First-principles data

Within DFT-r2SCAN, BaPdGa (Pbcm) is found to have a formation energy from the elements of -0.6 eV per atom. Within vdW-DF2, MgTlInZnF6 (F-43m, #216) is found to have a formation energy from the elements of -2.8 eV per atom. Within r2SCAN+D4, an ultrathin sheet of UB2O6 (C2/c, #15) (layer number N = 1) is found to have a formation energy from the elements of -2.8 eV per atom. Within BLYP, wurtz-stannite Cu2CdSiS4 is found to have a formation energy from the elements of -0.5 eV per atom. In experiments on AlBr3 (P21/c), the formation enthalpy is -125.8 kcal/mol (298 K). AlBr3 (C2/m, #12) was studied in r2SCAN+rVV10, where its formation energy from the elements equals -1.2 eV per atom. Within DFT-r2SCAN, Ti6CoRh5 (Cmmm) is found to have a formation energy from the elements of -0.7 eV per atom. TbHo2TmN4 (P2/m, #10) was studied in DFT-r2SCAN, where its formation energy from the elements equals -2.0 eV per atom. Ni11Si5 (Pm-3m) was studied in MACE-MPA-0 (machine-learned potential), where its formation energy from the elements equals -0.4 eV per atom. As measured, MgMoO4 (C2/m) has a formation enthalpy of -1400 kJ/mol (298 K, Kubaschewski's thermochemical tables). β-MgMoO4 (C2/m) was studied in SCAN, where its formation energy from the elements equals -2.5 eV per atom. Within optB88-vdW, Ca2IrPt3 (R-3m, #166) is found to have a formation energy from the elements of -0.9 eV per atom. Mo3Rh (Pm-3n, #223) was studied in PET-MAD-S 1.6 (machine-learned potential), where its formation energy from the elements equals 0.0 eV per atom. Within DFT-PBEsol, SiGe4C3 (I-42m, #121) is found to have a formation energy from the elements of 0.5 eV per atom. Y3FeAlS7 (P63, #173) was studied in DFT-r2SCAN, where its formation energy from the elements equals -1.9 eV per atom. CaPbN2 (I-42d) was studied in DFT-PBEsol, where its formation energy from the elements equals 0.0 eV per atom. Within PET-OMat-S (machine-learned potential), RuPt (P-6m2, #187) is found to have a formation energy from the elements of 0.1 eV per atom. VPd2Cu (Fmmm, #69) was studied in DFT-r2SCAN, where its formation energy from the elements equals -0.2 eV per atom.